DFT results

Within r²SCAN+U, Y2CoAlO6 (space group P21/c) is found to have a computed Eg^dir of 2.87 eV.
SrFe2O(BO3)2 (space group R32) was studied in HSE, where its computed Eg^dir equals 4.56 eV.
Within HSE, Co2SiO4 (space group Pnma) is found to have a computed Eg^dir of 4.14 eV.
Within HSE, C28H32B2N8O2S4U (space group P-1) is found to have a computed Eg^dir of 2.74 eV, a computed Eg^SOC of 2.53 eV and a computed smallest same-k valence-to-conduction gap with SOC of 2.53 eV.
Within HSE, orthorhombic Al₃GaN₄ (space group Pmn2₁) is found to have a computed Eg^dir of 4.96 eV and a computed Eg^SOC of 4.96 eV. In experiments on Al0.75Ga0.25N (alloy, wurtzite, P63mc), the band gap is 5.25 eV (film, 300 K, deep-UV photoluminescence). In experiments on Al3GaN4 (alloy, P63mc), the band gap is 5.2 eV (film, doped, 295 K, photoluminescence).
triclinic C₁₂H₁₅N₃O₄ (space group P1) was studied in HSE, where its computed Eg^dir equals 3.87 eV and its computed Eg^SOC equals 3.82 eV.
Within r²SCAN, orthorhombic ZrCa₂O₄ (space group Pbam) is found to have a computed Eg^dir of 4.37 eV.
Within HSE, orthorhombic Sn₂CaO₃ (space group Pnma) is found to have a computed Eg^dir of 2.18 eV, a computed Eg^SOC of 2.10 eV and a computed smallest same-k valence-to-conduction gap with SOC of 2.18 eV.
monoclinic UTl₂RbSe₄ (space group P2/m) was studied in HSE, where its computed Eg^dir equals 1.18 eV.
orthorhombic Hf₂CuNaSe₅ (space group Cmcm) was studied in HSE, where its computed Eg^dir equals 1.30 eV, its computed Eg^SOC equals 1.19 eV and its computed smallest same-k valence-to-conduction gap with SOC equals 1.22 eV.
Within HSE, alpha-zinc(II) chloride is found to have a computed Eg^dir of 5.66 eV.
Within HSE, rhombohedral LaTlO₂ (space group R3̄m) is found to have a computed Eg^dir of 2.84 eV and a computed Eg^SOC of 2.71 eV.
Within HSE, A-site-ordered perovskite Fe₄Cu₃LaO₁₂ is found to have a computed Eg^dir of 2.13 eV.
rhombohedral Be₂SrK₂F₈ (space group R3̄m) was studied in HSE, where its computed Eg^dir equals 9.76 eV and its computed Eg^SOC equals 9.68 eV.
Within HSE, K4PaO5 (space group P-1) is found to have a computed Eg^dir of 1.08 eV and a computed Eg^SOC of 1.03 eV.
Cs3Ce2AcTe6 (space group C2/m) was studied in r²SCAN+rVV10, where its computed Eg^dir equals 1.08 eV and its computed Eg^SOC equals 1.01 eV.
Within HSE, monoclinic C₁₄H₁₂O₁₀Pb₂S₂ (space group P2₁/c) is found to have a computed Eg^dir of 3.92 eV, a computed Eg^SOC of 3.83 eV and a computed smallest same-k valence-to-conduction gap with SOC of 3.90 eV.
Within HSE, cubic InAgTi (space group F4̄3m) is found to have a computed Eg^dir of 0.62 eV.
Within HSE, HgH2SCl2 (space group Cmc21) is found to have a computed Eg^dir of 3.82 eV, a computed Eg^SOC of 3.57 eV and a computed smallest same-k valence-to-conduction gap with SOC of 3.78 eV.
Within GW (G₀W₀@r²SCAN), tetragonal Cd₂TeS (space group I4̄2d) is found to have a computed Eg^dir of 1.84 eV, a Z factor at the valence band edge of 0.77, a quasiparticle renormalization factor Z at the CBM of 0.80, a computed Eg^SOC of 1.72 eV and a computed smallest same-k valence-to-conduction gap with SOC of 1.72 eV.
trigonal potassium scandium double molybdate (KScMo₂O₈) (space group P3̄m1) was studied in HSE, where its computed Eg^dir equals 5.19 eV and its computed Eg^SOC equals 5.17 eV.
SrBe(CN2)2 (space group Ccce) was studied in r²SCANh, where its computed Eg^dir equals 5.06 eV and its D_calc equals 3.21 g/cc.
Within HSE, Li2MgNbO2F3 (space group Imm2) is found to have a computed Eg^dir of 2.54 eV.
1T-titanium disulphide was studied in SCAN, where its computed Eg^dir equals 0.65 eV.